Simulation summary

| formula | symmetry | system | observed | theory | remark | result |
|---|---|---|---|---|---|---|
| scheelite zirconium germanate | - | - | volume = 10.41 Å³/atom (diffraction), bulk modulus = 238 GPa (high-pressure angle-dispersive powder X-ray diffraction) | AFQMC on the volume (with the RPA's size correction) | - | equilibrium volume V$_{0}$ from auxiliary-field QMC 10.39 Å³ per atom; relative change in cell volume on going from DFT to auxiliary-field QMC -0.9 %; bulk modulus from auxiliary-field quantum Monte Carlo 234 GPa |
| Ca$_{5}$YPt$_{6}$ | #65 | - | - | r2SCAN | - | absorptive part of the interband relative permittivity at 3 eV 5.1; absorptive part of the interband relative permittivity at 5 eV 5.2 |
| LTO La$_{2}$NiO$_{4}$ | - | O 1s core level | - | r²SCAN+U | - | E$_{B}$ measured from E$_{VBM}$ 528.62 eV |
| HoBiS$_{3}$ | #161 | - | - | r2SCAN | - | enthalpy of formation -1.4 eV atom⁻¹ |
| ScZr2Cu3Al3 | Amm2 | - | - | r2SCAN | - | enthalpy of formation -0.5 eV atom⁻¹ |
| BaW$_{16}$O$_{42}$(P$_{2}$O$_{7}$)$_{2}$ | #12 | - | - | HSE06 | - | calculated E$_{g}$ 0.0 eV |
| Fr$_{5}$AgO$_{2}$Se | #123 | - | - | r²SCAN+rVV10 | - | hole eff. mass (ab plane) 1.1 m0 |
| α-samarium(III) sulfide | #62 | at 600 K | - | r2SCAN | - | κ$_{L}$,a 1.2 W/m·K; lattice thermal conductivity κ$_{l}$ in the b direction 1.9 W/m·K; phonon thermal conductivity parallel to c 1.0 W/m·K |
| AgCrF$_{6}$ | #2 | at 300 K | - | r²SCAN+U | - | median heat-carrier MFP 13 nm; median velocity of the phonons responsible for heat conduction 2.4 km s⁻¹; median lifetime of heat-carrying phonons 5.2 ps |
| Ti$_{2}$Ni$_{3}$Pd$_{3}$ | #21 | - | - | PBEsol | doubtful: it relaxed to a cell whose proportions differ from the given one's by over 8% | v$_{L}$ (polycrystal) 5.825 km s⁻¹; aggregate shear-wave velocity V$_{S}$ 3.006 km s⁻¹; Debye temperature from elastic constants 425.8 K |
| Fe$_{3}$PdC | #221 | - | - | SCAN | - | DOS within ~0.2 eV of E$_{F}$ 0.649 states/eV per atom; spin polarization P close to the Fermi level -66.14 %; highest spin moment of any atom 2.865 μ_B |
| Sr$_{2}$PbMnBr$_{8}$ | #10 | - | - | HSE06 | - | calculated smallest direct gap 4.30 eV; calculated band gap including spin-orbit coupling 3.69 eV |